DFT results

crystal	space group	system	theory	computed VBM–CBM gap [eV]	expt.
RbKGeI4	I4mm	-	HSE06	1.2	-
C3H11N6O3PS2	P-1	-	HSE06	4.8	-
RbYS2	R-3m	same cell size and shape as CsYS2	PBE0-1/3	4.6	RbYS2 (R-3m): optical gap = 4.04 eV (at room temperature, from photoluminescence excitation spectra, on an Eu-doped single crystal)
LiVH4P4O14	P-1	-	HSE06	3.6	-